When Pd7P3 (R-3) is calculated with DFT-r2SCAN, the formation enthalpy is -0.5 eV per atom.

When 36H-SiC (P3m1) (+1% biaxial strain in the (0001) plane) is calculated with DFT-PBEsol (remark: without LO-TO splitting), the highest phonon wavenumber at q = 0 (without LO–TO splitting) is 939 cm⁻¹. In the lab, unstrained SiC (3C (zinc blende), F-43m) shows a highest zone-centre phonon of 797.5 cm⁻¹ (292 K, FTIR reflectance).

When P42/n Nb3Si(100) on Fm-3m Li3Sb(100) is calculated with r2SCAN+rVV10 (remark: this method failed a lab check: work of separation), the work of separation is 1.95 J/m^2.

When La₃Ir₃Si (C2/m, monoclinic) is calculated with DFT-r2SCAN, the Drude plasma frequency is 2.18 eV, the Fermi-surface rms average of v_F is 2.87 ×10⁵ m/s, the resistivity–mean free path product (ρλ) is 32.2 ×10⁻¹⁶ Ω m², the ω_p,min is 1.70 eV, the largest principal plasma frequency is 2.54 eV and the figure of merit ρλ along the optimal transport axis is 23.9 ×10⁻¹⁶ Ω m².

We ran r2SCAN+rVV10 on Gd₆NiTe₂ (P6̄2m, hexagonal) and found that its DOS at the Fermi level is 0.65 per eV per atom.

When LiCaCrF₆ (P312, trigonal) is calculated with r2SCAN+SOC, the magnetocrystalline anisotropy constant is 0.021 MJ/m³, the magnetic anisotropy energy (MAE) is 0.014 meV per magnetic atom and the spin magnetization is 0.32 T.

We ran DFT-HSE06 on F vacancy in C8H4F3N (P21/c) (site 4e at 0.2 0.61 0.25) and found that its donor level (+/0) above E_v is 1.39 eV, its donor ionization energy (+/0) is 3.37 eV, its acceptor ionization energy (0/-) is 4.31 eV and its acceptor level (0/-) below E_c is 0.46 eV.

We ran optB86b-vdW on WN₂ (P6̄m2, hexagonal) and found that its calculated band gap E_g is 1.1 eV.

We ran DFT-r2SCAN on TbInO₃ (P6₃cm, hexagonal) and found that its dominant Raman mode frequency is 607 cm⁻¹, its percent area of the most intense Raman band is 42, its Raman efficiency of the strongest peak is 170 ×10⁻⁹ per cm per sr, its Raman efficiency (total) is 420 ×10⁻⁹ per cm per sr and its directionally averaged high-frequency permittivity is 4.10.

When Ba4PdTaO8 (Cmmm) is calculated with DFT-r2SCAN, the Néel temperature is 50 K, the magnetic transition temperature from mean-field theory (MFT) is 103 K, the Curie-Weiss temperature θ_CW is -98 K and the bandwidth of the spin-wave dispersion is 64 meV.

When SrMgPdGa₂ (Imm2, orthorhombic) is calculated with DFT-r2SCAN, the Pd 4d orbital occupancy per atom is 9.5, the occupied Pd 4d band centre relative to E_F is -3.18 eV, the Ga 4s orbital occupancy per atom is 1.3, the occupied Ga 4s band centre relative to E_F is -6.17 eV, the Ga 4p orbital occupancy per atom is 2.7 and the occupied Ga 4p band centre relative to E_F is -2.30 eV.

When YNiP (P6̄m2, hexagonal) is calculated with DFT-r2SCAN, the R(450 nm) is 31 %, the R(550 nm) is 35 %, the R(633 nm) is 53 % and the R(650 nm) is 54 %.

We ran r2SCAN+rVV10 on CsAg2I2Br (P21/m) and found that its Br 4p orbital occupancy per atom is 5.7 and its Br 4p-band center vs. VBM (occupied states) is -1.88 eV.

When Cs₂Na₂ZrTe₄ (C222, orthorhombic) is calculated with r2SCAN+rVV10, the electron effective mass along [100] is 1.5 m0, the electron effective mass along the b axis is 2.8 m0 and the electron effective mass along c is 4.8 m0.

When Np₂Cl₈F (P1̄, triclinic) is calculated with r2SCAN+rVV10, the bulk elastic modulus is 15 GPa.

When Tl₄InBr₇ (C2/m, monoclinic) is calculated with r2SCAN+rVV10, the E above hull is 55 meV/atom, the cohesive energy (E_coh) is 2.80 eV per atom, the ρ_calc is 6.04 g/cm³ and the heat of formation with spin-orbit effects included is -0.874 eV per atom.

When NiIrTeO6 (P-31c) (at 600 K) is calculated with r2SCAN+U, the a-axis κ_ph within one 100 nm crystallite is 3.7 W/m-K, the lattice thermal conductivity κ_L of an individual 100 nm crystallite along the b axis is 3.7 W/m-K and the phonon thermal conductivity in the c direction inside one 100 nm grain is 2.6 W/m-K.

When Al₂SeS₂ (C2/m, monoclinic) is calculated with r2SCAN+rVV10 shifted to the HSE06 gap, the n_∞ is 2.37, the electronic dielectric constant is 5.60, the n(589 nm) is 2.47, the optical birefringence (λ → ∞) is 0.105, the optical anisotropy Δn (589 nm) is 0.123 and the V_d is 17.

We ran r2SCAN shifted to the HSE06 gap on NaY₂OsO₆ (P2₁/c, monoclinic) and found that its n at 589 nm along the indicatrix axis 10° from the crystallographic c axis is 2.15, its real part of the refractive index for E ∥ b at 589 nm is 2.20 and its principal refractive index at 589 nm (axis close to the bc-plane normal) is 2.22.

We ran GAM on HfVAl2 (P4/mmm) and found that its density of states N(E) averaged over approximately E_F ± 0.2 eV is 0.735 states/eV per atom, its avg. Fermi velocity v_F is 3.431 10⁵ m/s, its unscreened plasma energy averaged over polarisation directions is 4.497 eV, its ω_p (basal plane) is 4.348 eV, its ħω_p,c is 4.782 eV and its product of resistivity and electron mean free path, averaged over directions is 10.93 10⁻¹⁶ Ω m².

We ran DFT-r2SCAN on CuZn₂Ga₈ (P4/mmm, tetragonal) and found that its magnitude of e²qQ/h at the Zn site is 3.05 MHz and its highest zero-field quadrupole resonance frequency of the Zn nuclei is 0.915 MHz.

When D03 Fe₃Al is calculated with optB86b-vdW, the spin moment of iron is 2.39 μB. Experiment gives it an ordered moment of 1.46 μB (for Fe, Fe II site, average).

We ran r2SCAN with HSE06 band edges on an In-on-Cd substitution (In(Cd)) in CdBeSe₂ (Pna2₁, orthorhombic) (in the growth that favours it most) and found that its formation energy E_f of the defect with charge +1 for a Fermi level at the top of the valence band is -1.21 eV and its formation energy E_f of the defect with charge -1 for a Fermi level at the top of the valence band is 3.57 eV.

When Sc₂CoSn₂ (I4₁/amd, tetragonal) is calculated with DFT-r2SCAN, the Sn 5p orbital occupancy per atom is 3.1 and the occupied Sn 5p band centre relative to E_F is -3.32 eV.